{"formula": "P3SeTe4Y8", "sg": "R-3m", "xc": "r2SCAN+rVV10", "interband imaginary permittivity ε″ at 3 eV": 5.2, "interband imaginary permittivity ε″ at 5 eV": 9.5}
{"formula": "InGa4P2As3", "sg": "Imm2", "case": "-3% uniaxial strain along [010]", "xc": "r²SCAN", "average electron effective mass [mₑ]": 0.08}
{"formula": "LaVON", "sg": "P4/nmm", "xc": "r²SCAN", "average interband contribution to Im(ε) in the 800–2500 nm range": 7.9}
{"formula": "C7H19Cl2IrOP2", "sg": "Pc", "xc": "r2SCAN+rVV10", "calculated smallest same-k valence-to-conduction gap with SOC [eV]": 4.15}
{"formula": "CuNbO3", "sg": "C2/m", "xc": "r2SCAN+SOC", "remark": "The undoped crystal's own electrons and holes change the coefficient by 10 μV/K or more up to 10¹⁹ per cm³ at 900 K, and the second set's often at heavier doping and lower temperature too. Those values, of which some even have their sign reversed, hang on the gap, and on giving electrons and holes the same relaxation time. r2SCAN usually makes a gap too narrow. HSE06 gives these bands a gap of 2.19 eV; The holes are so heavy that they may hop rather than move in bands, which the calculation assumes", "Seebeck coefficient S of the undoped material in its most conductive direction at 600 K [μV/K]": -961, "Seebeck coefficient S of the undoped material in its most conductive direction at 900 K [μV/K]": -644, "intrinsic thermopower along the second most conductive direction at 600 K [μV/K]": -231, "intrinsic thermopower along the second most conductive direction at 900 K [μV/K]": 188, "intrinsic Seebeck coefficient along the least conductive principal axis at 600 K [μV/K]": 618, "intrinsic Seebeck coefficient along the least conductive principal axis at 900 K [μV/K]": 114}
{"formula": "AgTe", "sg": "C2/m", "xc": "r2SCAN+rVV10", "cell volume per atom [Å³/atom]": 25.4, "experimental value": "AgTe (Pnma): volume 25.74 Å³/atom (diffraction)"}
{"formula": "Pm-3m LuMg(100) on P63mc AlN(10-10), fit 2", "xc": "r2SCAN+rVV10", "shortest nearest-neighbour distance across the interface [angstrom]": 2.15, "interface dipole [eV]": -0.294}
{"formula": "Sr2ZrMoO6", "sg": "P21/c", "xc": "r2SCAN+U", "d ln μ/d ln V of the magnetic moment μ": 0.22, "hydrostatic bulk modulus [GPa]": 167}
{"formula": "AgCaLaPd", "sg": "F-43m", "xc": "MACE-MPA-0 (machine-learned potential)", "longitudinal sound velocity vl (polycrystalline) [km s⁻¹]": 3.303, "polycrystalline transverse sound velocity [km s⁻¹]": 1.599, "elastic Debye temperature θD [K]": 182.2}
{"formula": "MgScZn3", "sg": "Cmcm", "xc": "r²SCAN", "volume-normalised absorption cross-section of a small spherical particle in water over 400–700 nm [μm²/μm³]": 16, "volume-normalised absorption cross-section of a small spherical particle in water over 700–1350 nm [μm²/μm³]": 4.0}
{"formula": "O6SrTa2", "sg": "Pnma", "xc": "r²SCAN", "maximum polar-mode LO frequency ωLO [cm^-1]": 900}
{"formula": "FeGeMoO6", "sg": "P42nm", "case": "at 600 K", "xc": "r2SCAN+U", "phonon frequency below which 50% of the heat is carried [cm^-1]": 91, "phonon frequency below which 90% of the heat is carried [cm^-1]": 243}
{"formula": "Al4CdO7", "sg": "C2/c", "case": "temp. 600 K", "xc": "r²SCAN", "lattice thermal conductivity [W/(m·K)]": 4.6, "isotopically pure lattice thermal conductivity [W/(m·K)]": 4.6, "lattice thermal conductivity of a polycrystal with 100 nm grains [W/(m·K)]": 3.6, "lattice thermal diffusivity [mm²/s]": 1.5, "CV [MJ/(m³ K)]": 3.01, "heat-capacity-weighted anharmonic linewidth (% of frequency)": 2.6}
{"formula": "BMn6Sn2", "sg": "Fm-3m", "xc": "r²SCAN", "calculated E_gap [eV]": 0.00}
{"formula": "Mg2AsN3", "sg": "Cmc21", "xc": "r2SCANh", "cell volume per atom [Å³/atom]": 11.9}
{"formula": "CoFeGe2Y", "sg": "I-4m2", "xc": "r²SCAN", "mean net atomic charge of Y from Bader analysis [e]": 1.69, "mean net atomic charge of Fe from Bader analysis [e]": 0.23, "mean net atomic charge of Co from Bader analysis [e]": -0.15, "mean net atomic charge of Ge from Bader analysis [e]": -0.89}
{"formula": "O5V2", "sg": "Cc", "xc": "r²SCAN", "average electron effective mass [mₑ]": 1.50}
{"formula": "NaLiPu2Se4", "sg": "Cmcm", "xc": "r2SCAN+rVV10", "Li NQCC (absolute value) [MHz]": 0.048, "highest NQR transition frequency for Li [MHz]": 0.026}
{"formula": "CaMg3La2", "sg": "P4/mmm", "xc": "PBEsol", "lowest Γ-point phonon frequency excluding acoustic modes (imaginary reported as negative) [cm^-1]": 71.55, "phonon contribution to the basal-plane electrical resistivity at 300 K [μΩ cm]": 67.63, "phonon-limited resistivity along the c axis at 300 K [μΩ cm]": 55.78, "λep": 0.420, "electron mean free path at 300 K [nm]": 4.046}
{"formula": "AgMgPtZn", "sg": "F-43m", "xc": "r²SCAN", "DOS(EF) (with SOC) [per eV per atom]": 0.30}
{"formula": "Al2BeN4Si", "sg": "I-4", "xc": "r²SCAN", "optical dielectric constant": 4.27, "min ω_opt(Γ) [cm^-1]": 381, "highest Γ-point phonon frequency including LO–TO splitting [cm^-1]": 1000, "average polar-mode frequency ⟨ω⟩ [cm^-1]": 668}
{"formula": "C2H8AgAsF6N2", "sg": "Pnma", "xc": "r2SCAN+rVV10", "ΔHf [eV/atom]": -1.04}
{"formula": "Pm-3m lanthanum aluminate (110)/Fm-3m cesium hexafluorogermanate (110) junction", "xc": "r2SCAN+rVV10 with HSE06 band edges", "Ev(LaAlO3) - Ev(Cs2GeF6) [eV]": 4.09, "Ec(LaAlO3) - Ec(Cs2GeF6) [eV]": 0.16}
{"formula": "PdNiSn4", "sg": "P4/mmm", "case": "at 2 GPa", "xc": "PBEsol", "cell volume per atom [Å³/atom]": 20.7}